Calculated properties

r2SCAN meta-GGA run on Zn17Yb2 (R-3m) finished: Drude plasma frequency = 3.92 eV, rms Fermi velocity ⟨v_F²⟩^(1/2) = 4.53 ×10⁵ m/s, ρ·λ = 15.7 ×10⁻¹⁶ Ω m², minimum plasma frequency = 3.90 eV, maximum Drude plasma frequency = 3.96 eV, best-axis ρλ = 15.1 ×10⁻¹⁶ Ω m²
r2SCAN + SOC run on rhombohedral alite (Ca3SiO5), hole carriers finished: maximum PF/τ at 300 K = 8.5 ×10¹⁰ W/(m K² s), maximum PF/τ at 600 K = 7.7 ×10¹⁰ W/(m K² s), maximum PF/τ at 900 K = 6.1 ×10¹⁰ W/(m K² s)
r2SCAN meta-GGA run on Ga8PtMg2 (P4/mmm) finished: orbital-resolved DOS at EF for Pt 5d (eV⁻¹ per Pt atom) = 0.19, orbital-resolved DOS at EF for Ga 4s (eV⁻¹ per Ga atom) = 0.11, orbital-resolved DOS at EF for Ga 4p (eV⁻¹ per Ga atom) = 0.27
r2SCAN+rVV10 run on C3H2AgN3O2 (P21/c) finished: G = 10.4 GPa, Young's modulus of elasticity = 28.3 GPa, ν = 0.36, ρ_calc = 3.02 g/cc, K = 27.6 GPa, A^U = 8.8
r2SCAN+U run on NaVH2P2O8 (C2/c) finished: Vzz(P) = 2.38 ×10²¹ V/m², electric field gradient asymmetry η at the phosphorus nucleus = 0.60
r2SCAN meta-GGA run on Al4MnZnSe8 (C2), absolute temperature 600 K finished: median heat-carrier MFP = 51 nm, κ-weighted median phonon speed = 2.3 km/s, median relaxation time of heat-carrying phonons = 20 ps
r2SCAN meta-GGA run on CsRu2O8 (R-3m) finished: Ru quadrupolar coupling magnitude = 24.7 MHz, highest-frequency Ru NQR line = 7.40 MHz
r2SCAN+D3(BJ) run on Ti2ZrSe6 (R-3) finished: average DOS within approximately ±0.2 eV of the Fermi level = 0.120 states/eV per atom
r2SCAN + SOC run on In4SiS4 (Cc), electrons (remark: The undoped crystal's own electrons and holes change the coefficient by 10 μV/K or more up to 10¹⁸ per cm³ at 900 K, and the second set's often at heavier doping and lower temperature too. Those values hang on the gap, and on giving electrons and holes the same relaxation time. r2SCAN usually makes a gap too narrow. HSE06 gives these bands a gap of 1.18 eV) finished: thermoelectric power (TEP) at 600 K with doping of 1e+18 per cubic centimetre = -654 μV/K, thermoelectric power (TEP) at 600 K with doping of 1e+19 per cubic centimetre = -456 μV/K, thermoelectric power (TEP) at 600 K with doping of 1e+20 per cubic centimetre = -262 μV/K, thermoelectric power (TEP) at 600 K with doping of 1e+21 per cubic centimetre = -81 μV/K
r2SCAN meta-GGA run on V2BaSiO8 (C2/m) finished: occupation n_2p per O atom = 4.9, VBM-referenced center of mass of the occupied O 2p partial DOS = -2.42 eV
HSE06 hybrid DFT run on BeZn4S5 (I-4m2), beryllium vacancy finished: ε(2+/0) − Ev = 0.56 eV, Ec − ε(2+/0) = 3.20 eV, ε(0/-) − Ev = 0.66 eV, Ec − ε(0/-) = 3.10 eV, ε(-/2-) − Ev = 0.95 eV, Ec − ε(-/2-) = 2.81 eV
r2SCAN meta-GGA run on In4ZnLa5 (P4/mmm) finished: average Bader volume of La = 26.2 Å3, average Bader volume of Zn = 27.0 Å3, average Bader volume of In = 35.7 Å3
r2SCAN meta-GGA run on Sn2In4Ba (P42/mnm) finished: imaginary dielectric function ε2 (interband only) at 3 eV = 9.4, imaginary dielectric function ε2 (interband only) at 5 eV = 3.5
r2SCAN+rVV10 run on PaSr2Cl8 (C2/m) finished: effective mass of electrons at an angle of 25° to [101] = 5.7 m_e, b-axis electron effective mass = 11 m_e, effective mass of electrons at an angle of 15° to [10−1] = 20 m_e
HSE06 hybrid DFT run on orthorhombic tridymite (SiO2) (C2221), +1.6% biaxial strain in the (010) plane finished: atomic volume = 16 Å³ per atom [experimental value: unstrained SiO2 (C2221): volume 15.08 Å³/atom (diffraction)]
r2SCAN+rVV10 with HSE06 band edges run on 2H-SnS2 (P-3m1), interstitial H, in the growth that favours it most (remark: further charges may be stable) finished: formation energy at the VBM for charge state +1 = -0.46 eV, formation energy at the VBM for charge state -1 = 4.18 eV
r2SCAN meta-GGA run on NbW2Mo (Immm) finished: orbital-resolved DOS at EF for Nb 4d (eV⁻¹ per Nb atom) = 0.34, orbital-resolved DOS at EF for W 5d (eV⁻¹ per W atom) = 0.31, orbital-resolved DOS at EF for Mo 4d (eV⁻¹ per Mo atom) = 0.31
r2SCAN meta-GGA run on RbAuSe2O8 (C2/m) finished: occupation n_2p per O atom = 4.8, VBM-referenced center of mass of the occupied O 2p partial DOS = -2.48 eV
r2SCAN+U run on Sr3Cr2NbO9 (P-3m1) finished: Nb quadrupolar coupling magnitude = 8.21 MHz, highest-frequency Nb NQR line = 1.36 MHz
r2SCAN+rVV10 run on wurtzite GaSb (P63mc), absolute temperature 300 K finished: cubic anharmonic force as a percentage of the harmonic force at classical thermal displacements = 17, percentage contribution of four-phonon processes to the scattering of heat-carrying phonons = 20, coherence contribution to lattice thermal conductivity in percent = 0.00
r2SCAN+U run on FeNiSr2O6 (Fm-3m) finished: m(Ni) = 1.15 μB, m(Fe) = 3.23 μB
HSE06+D3 run on BaTl2Te2 (R-3m) finished: enthalpy of formation = -0.9 eV atom⁻¹
r2SCAN+rVV10 run on Cs3YBi2 (Ibam) finished: average Bader volume of Cs = 45.4 Å3, average Bader volume of Y = 20.7 Å3, average Bader volume of Bi = 69.6 Å3
r2SCAN meta-GGA run on Ru5Nb6Ta (Cmmm) finished: Drude plasma frequency = 3.70 eV, rms Fermi velocity ⟨v_F²⟩^(1/2) = 2.96 ×10⁵ m/s, ρ·λ = 12.0 ×10⁻¹⁶ Ω m², minimum plasma frequency = 3.17 eV, maximum Drude plasma frequency = 4.16 eV, best-axis ρλ = 9.82 ×10⁻¹⁶ Ω m²